MnRh6Ga5 [Cmmm] by r2SCAN + SOC → spin-only saturation magnetization μ₀M_s 0.34 T
3C-SiC [F-43m], Cl on C's site by HSE06 (remark: further charges may be stable) → ZPL (h⁺ capture at q = +2) 1.39 eV, reorganization energy for hole capture by the q = +2 defect 0.13 eV, E$_{em}$ (radiative h⁺ capture, initial charge +2) 1.27 eV, photoluminescence linewidth at 300 K for recombination of a valence-band hole with the defect in charge state +2 0.19 eV
Li3GeF7 [Cm] by r2SCAN → electron m* (∥ b) 0.83 mₑ, effective electron mass at 2° to the ab-plane normal 0.90 mₑ, m$_e$* (2° from [100]) 0.93 mₑ
SrP2 [P21/c], N on P's site, site 4e at 0.29 0.63 0.93 by r2SCAN with HSE06 band edges → ZPL (h⁺ capture at q = -2) 1.11 eV, reorganization energy for hole capture by the q = -2 defect 0.48 eV, mean energy of the phonons coupled to hole capture by a centre of charge -2 24 meV, lower bound on the HR factor for hole capture at charge -2 19.5, classical hole capture barrier from the configuration coordinate diagram (initial charge -2) 0.21 eV, E$_{em}$ (radiative h⁺ capture, initial charge -2) 0.64 eV
MgGe$_2$Se$_3$ [No. 71] by r2SCAN → splitting of the top two valence bands 1.81 eV
Ge$_7$Si$_{25}$ [No. 1] by HSE06 + SOC → intrinsic thermopower at 600 K with a scattering rate proportional to the density of states 316 uV/K, intrinsic thermopower at 900 K with a scattering rate proportional to the density of states 179 uV/K
NaV$_2$AsO$_8$ [No. 12] by r2SCAN → mean atoms-in-molecules (AIM) basin volume for Na 8.8 Å3, mean atoms-in-molecules (AIM) basin volume for V 7.7 Å3, mean atoms-in-molecules (AIM) basin volume for As 5.7 Å3, mean atoms-in-molecules (AIM) basin volume for O 15.6 Å3
Ba$_3$LaInO$_6$ [No. 167], (10-11) facet, terminated by half a plane of BaLa, with O beneath, from the bulk band edges by r2SCAN → E$_{vac}$ − E$_{VBM}$ 3.19 eV
Cu$_3$NiO(PO$_4$)$_2$ [No. 14] by r2SCAN+U → average partial charge on copper by Bader partitioning 1.27 e, average partial charge on nickel by Bader partitioning 1.45 e, average partial charge on phosphorus by Bader partitioning 3.87 e, average partial charge on oxygen by Bader partitioning -1.45 e
Ca$_2$Y$_4$Sb$_3$N$_2$ [No. 139] by r2SCAN+rVV10 → σ$_{abs}$/V for a small spherical nanoparticle in water at λ = 400–700 nm 8.6 μm²/μm³, σ$_{abs}$/V for a small spherical nanoparticle in water at λ = 700–1350 nm 4.2 μm²/μm³
Sc$_2$Ga$_3$ [No. 43] by r2SCAN (remark: metallic, and in good metals electrons carry most of the heat) → ratio of bulk modulus to shear modulus 1.66, longitudinal wave speed c$_L$ 5.43 km s⁻¹, transverse acoustic velocity 3.13 km s⁻¹, average speed of sound 3.48 km s⁻¹, Debye temp. 393 K, amorphous limit of the lattice thermal conductivity 0.94 W/(m K)
uranyl molybdate [P2_1/c], temperature: 300 by Boltzmann equation in PET-OMat, on a structure that the potential relaxed and DFT didn't → mean LTC at 300 K (phonon Boltzmann equation, machine-learned force field) 0.87 W/(m K), lattice thermal conductivity (LTC) along the highest-LTC direction, MLFF-based BTE, 300 K 1.15 W/(m K), κ$_L$ along the lowest-κ direction at 300 K (MLIP, BTE) 0.571 W/(m K), κ$_L$ anisotropy (max/min) at 300 K from the phonon BTE with an ML potential 2.02, Tr(κ$_L$)/3 of the isotope-pure crystal at 300 K from the phonon Boltzmann equation with an ML interatomic potential 0.87 W/(m K), average fractional linewidth Γ/ω at T = 300 K from the phonon BTE with an ML potential 5.18 %
KAgSiAs2 [Cmme] by r2SCAN+rVV10 shifted to the HSE06 gap → refractive index at 589 nm for light polarized along a 2.92, n$_b$(589 nm) 2.76, refractive index n in the crystallographic c direction at λ = 589 nm 3.45
Cd7Se5Te2 [I-4m2], neutral Cd vacancy (site 4 of 4), 28-atom cell, from the pure elements by vdW-DF2 (remark: doubtful: it includes the strain energy of another functional's geometry) → formation energy 1.89 eV
Li$_4$Dy$_3$ScSe$_8$ [No. 166] by r2SCAN → convex hull distance ΔE$_{hull}$ 7 meV atom⁻¹, crystal density 5.50 g/cc
DyNiZn [No. 189] by r2SCAN → C11 135 GPa, C12 71.7 GPa, C13 81.8 GPa, C33 127 GPa, C44 40.7 GPa
Fe7Ni5 [Cmmm] by r2SCAN → total magnetic moment per atom 1.95 μB/atom
MnGa [No. 139] by r2SCAN → C11 145 GPa, C12 25.9 GPa, C13 52.0 GPa, C33 143 GPa, C44 42.4 GPa, C66 37.9 GPa
MnRhBe$_2$ [No. 225] by r2SCAN, for the best-conducting or the mean polarisation (remark: above a zero of ε1 at 1.46 eV that is too damped to count) → energy of the first plasmon for the polarisation of highest conductivity or averaged over polarisations 23.47 eV
Ba$_2$Si$_3$O$_8$ [No. 4] by r2SCAN+D3(BJ)-ATM (remark: without LO-TO splitting) → highest phonon wavenumber at q = 0 (without LO–TO splitting) 1166 cm⁻¹
SrPd$_4$Ag$_8$ [No. 139] by Meep, on r2SCAN → wire-grid polarization extinction ratio (PER) at 365 nm 19.1 dB, WGP transmittance T at λ = 365 nm 63 %
Pt$_7$Ni$_2$ [No. 162], spin-polarized, FM by LDA → total magnetic moment per atom 0.28 μB/atom
Ag$_2$PF$_6$ [No. 15] by r2SCAN → Ag 4d PDOS per atom integrated over occupied states 9.9, occupied Ag 4d band centre relative to E$_F$ -3.21 eV, P 3p PDOS per atom integrated over occupied states 0.8, occupied P 3p band centre relative to E$_F$ -8.95 eV, F 2p PDOS per atom integrated over occupied states 5.5, occupied F 2p band centre relative to E$_F$ -5.81 eV
CeMn4Al8 [I4/mmm] by r2SCAN → E$_{form}$ -0.35 eV per atom
cubic SrF2 [Fm-3m], holes by HSE06 + SOC → maximum power factor divided by relaxation time at 300 K 60 ×10¹⁰ W/(m K² s), maximum power factor divided by relaxation time at 600 K 70 ×10¹⁰ W/(m K² s), maximum power factor divided by relaxation time at 900 K 71 ×10¹⁰ W/(m K² s)
LaZr$_2$Ag [No. 99] by r2SCAN (remark: metallic, and in good metals electrons carry most of the heat) → ratio of bulk modulus to shear modulus 2.21, longitudinal wave speed c$_L$ 3.97 km s⁻¹, transverse acoustic velocity 2.11 km s⁻¹, average speed of sound 2.36 km s⁻¹, Debye temp. 240 K, amorphous limit of the lattice thermal conductivity 0.53 W/(m K)
tetragonal NbPd$_3$(001)/B1 MgO(100) stack by r2SCAN+rVV10 with HSE06 band edges (remark: this method failed a lab check: a barrier's change between two metals on one substrate) → φ$_{Bn}$ 2.49 eV, φ$_{Bp}$ 4.20 eV
SnSe [No. 11], freestanding sheet, 4-layer-thick film by HISS (remark: doubtful: the cells may differ in a second way, such as a distortion that only some of them made, so their differences needn't come from the stated change) → calculated bandgap 1.12 eV; vs experimental value: SnSe (alpha phase, Pnma): band gap 1.4 eV (few layers, film, 6 layers, 4.2 K, scanning tunneling spectroscopy)
ScGaO3 [C2/m], (100) surface by r2SCAN → specific surface energy 0.68 J/m²
spinel ZnCo$_2$S$_4$ by HSEsol → total magnetic moment per atom 0.00 μB/atom
AlB$_3$N$_2$As$_2$ [No. 25] by r2SCAN+D3(BJ) → volume 14.3 Å³ per atom
CdAlAsSe [R3m] by r2SCAN → hole polaron binding energy (Fröhlich model) 18 meV, Fröhlich binding energy for electrons 9 meV